[r²SCAN] lanthanum nickel germanide La₂Ni₂Ge (C2/c): atomic volume = 20.2 Å3/atom
[optPBE-vdW] Fe-Zn compound Fe₃Zn (Immm): atomic volume = 12.2 Å3/atom
[r2SCAN+rVV10] rock-salt barium telluride (Fm3̄m), (1 0 0) facet, terminated by BaTe over BaTe: surface energy = 0.38 J/m2
[r2SCAN+rVV10 with HSE06 band edges] Pm-3m HfIr3(110) on Pnma SrGd2O4(001) (remark: this method failed a lab check: a barrier's change between two metals on one substrate; 4f levels left out): n-type Schottky barrier height = 1.98 eV, p-type Schottky barrier height = 3.11 eV
[r2SCAN + SOC] stannite CZTSe, hole transport (remark: The undoped crystal's own electrons and holes change the coefficient by 10 μV/K or more up to 10¹⁹ per cm³ at 300 K, up to 10²⁰ at 600 K and up to 10²⁰ at 900 K, and the second set's often at heavier doping and lower temperature too. Those values, of which some even have their sign reversed, hang on the gap, and on giving electrons and holes the same relaxation time. r2SCAN usually makes a gap too narrow. HSE06 gives these bands a gap of 0.57 eV): S at carrier concentration 1e+18 cm⁻³ and T = 600 K = -62 μV/K, S at carrier concentration 1e+19 cm⁻³ and T = 600 K = 8 μV/K, S at carrier concentration 1e+20 cm⁻³ and T = 600 K = 224 μV/K, S at carrier concentration 1e+21 cm⁻³ and T = 600 K = 113 μV/K
[r2SCAN with HSE06 band edges] Zn2VN3 (Cmc21), Si on V's site (remark: further charges may be stable): number of unpaired electrons in the 0 charge state = 1, number of unpaired electrons in the -1 charge state = 0.00
[an estimate of Ce³⁺'s light (r2SCAN+U ΔSCF and a learned potential's force constants)] Gd(CN₂)Cl (P2₁/m): estimated Ce³⁺ Stokes shift = 0.43 eV, estimated spectral width of each of the two luminescence bands of trivalent cerium at 300 K = 262 meV
[r²SCAN] Ba-Y-Ir compound BaY₃Ir (P2₁/m): V_zz(Ba) = -11.7 ×10²¹ V/m², Ba quadrupolar coupling constant C_Q (absolute value) = 66.5 MHz, Ba NQR frequency ν_NQR (highest line) = 35.9 MHz
[r2SCAN+rVV10] TeSe₂ (P1): bulk modulus = 21 GPa
[PBEsol] LaFCl2 (C2/c): D_calc = 4.059 g/cm^3, average nearest-neighbor distance ⟨d_NN⟩ = 2.592 angstrom, a-axis length = 9.120 angstrom, b = 6.155 angstrom, c lattice constant = 7.048 angstrom, β (conventional cell) = 108.9 degrees
[r²SCAN] tungsten iron boride WFeB (Pnma): maximum phonon frequency = 625 cm^-1, ⟨ω_ph⟩ = 316 cm^-1, Debye temperature Θ_D based on the mean phonon frequency ⟨ω⟩ = 606 K, width of the widest forbidden frequency range between phonon bands = 148 cm^-1, E_ZPE = 58.7 meV atom⁻¹, specific heat at constant volume at 298 K = 0.240 J/(g K)
[r2SCAN+rVV10] Tl2SnS3 (C2/m): per-atom electron population of the occupied S(3p) states = 4.6, occupied S 3p band centre relative to the VBM = -2.50 eV
[r²SCAN] BaY₂GeN₄ (Cmcm): calculated slope of the minimum direct gap vs. ln(V/V_0) = 0.26 eV, bulk modulus = 134 GPa
[HSE06] rubidium barium manganese oxide RbBaMnO₄ (Pnma): calculated smallest valence-to-conduction band separation at the same k-point = 3.56 eV
[r²SCAN] Sm₃CuGeS₇ (P6₃) (remark: 4f levels left out): E above hull = 0.0 meV atom⁻¹, D_calc = 5.28 g/cm^3 [expt.: density = 5.382 g/cm³ (hexagonal, calculated from X-ray cell)]
[r2SCAN shifted to the HSE06 gap] barium erbium oxide Ba₃Er₄O₉ (R32) (remark: 4f levels left out): direct absorption onset at α = 1 μm⁻¹ = 4.91 eV, calculated absorption onset relative to the band gap = 0.15 eV, direct absorption onset at α = 10 μm⁻¹ = 5.14 eV, absorption coefficient at 589 nm from direct transitions = 0.00 per μm, η_max of an ideal 0.5 μm thick solar cell (direct transitions only) = 0.0 %
[r²SCAN] Ag₂TeO₅ (Cc), at 300 K: κ_lat (a axis) = 1.6 W m-1 K-1, b-axis lattice thermal conductivity = 1.2 W m-1 K-1, κ_L along c = 1.6 W m-1 K-1
[r2SCAN+U] PbFeO(BO3) (Pnma), at 600 K: grain-interior phonon thermal conductivity parallel to a at 100 nm grain size = 1.0 W m-1 K-1, phonon thermal conductivity in the b direction inside one 100 nm grain = 1.9 W m-1 K-1, lattice thermal conductivity κ_L of an individual 100 nm crystallite along the c axis = 1.4 W m-1 K-1
[r2SCAN+U] lithium manganese gallium oxide Li₂Mn₃GaO₈ (C2/m): m_e* = 1.90 m_e
[HSE06] scandium indium nitride ScIn₄N₅ (I4̄m2): calculated lowest direct band-gap energy E_dir = 1.269 eV
[r2SCAN with HSE06 band edges] Sr₂Ge₃O₈ (C2/m): p-type Fermi-level pinning energy relative to the valence band maximum = 1.52 eV, n-type doping limit below the CBM = 0.43 eV
[r²SCAN] ScPS (Pnma): intraband plasma frequency = 0.77 eV, square root of the mean-square Fermi velocity = 2.83 ×10⁵ m/s, λ × ρ_0 = 252 ×10⁻¹⁶ Ω m², ω_p,min = 0.50 eV, maximum plasma frequency = 0.91 eV, electrical resistivity times electron mean free path (ρ·λ) for transport along the best axis = 180 ×10⁻¹⁶ Ω m²
[r2SCAN+rVV10] R-3c LaAlO3(01-12) on Pnma SrCO3(101): shortest interatomic distance across the interface = 2.29 angstrom
[HSE06 + SOC] sodium lithium aluminum hydride Na₂LiAlH₆ (Fm3̄m), hole transport: peak τ-scaled power factor σS²/τ at 300 K = 14 ×10¹⁰ W/(m K² s), peak τ-scaled power factor σS²/τ at 600 K = 40 ×10¹⁰ W/(m K² s), peak τ-scaled power factor σS²/τ at 900 K = 75 ×10¹⁰ W/(m K² s)
[rVV10] Sb₂SeTe₂ (P1̄) (remark: without LO-TO splitting): highest-frequency Γ mode without LO–TO splitting = 168 cm^-1 [expt.: Sb2SeTe2 (rhombohedral tetradymite-type, R-3m): highest zone-centre phonon = 168 cm⁻¹ (300 K, polarised micro-Raman)]
[r2SCAN+rVV10] C₈H₁₄CuO₁₂ (P2₁): elastic stiffness C46 = 2.0 GPa
[WC] HfTa2C3 (Immm): E_form = -0.88 eV atom⁻¹
[r²SCAN] sodium lithium vanadium sulfide Na₂LiVS₄ (Pmn2₁): shortest V–S bond length = 2.14 angstrom, shortest Li–S bond length = 2.43 angstrom, shortest Na–S bond length = 2.84 angstrom
[PET-OMAD-S (machine-learned potential)] RhPtCu4 (P4/mmm): atomic volume = 12.4 Å3/atom
[MS-B86bl] Ru-Al compound Ru₂Al₇ (P3̄1m) (remark: doubtful): mean density of states in a window of roughly ±0.2 eV centred on E_F = 0.556 states/eV per atom
[N12] calcium rhodium gallium germanide CaRh₂GaGe (I4mm), cadmium replacing gallium, 1 in 5: mean density of states in a window of roughly ±0.4 eV centred on E_F = 0.427 states/eV per atom
[r2SCAN+rVV10] VS₂Br₂ (P1̄): E above hull = 26 meV atom⁻¹, E_coh = 3.63 eV atom⁻¹, D_calc = 3.92 g/cm^3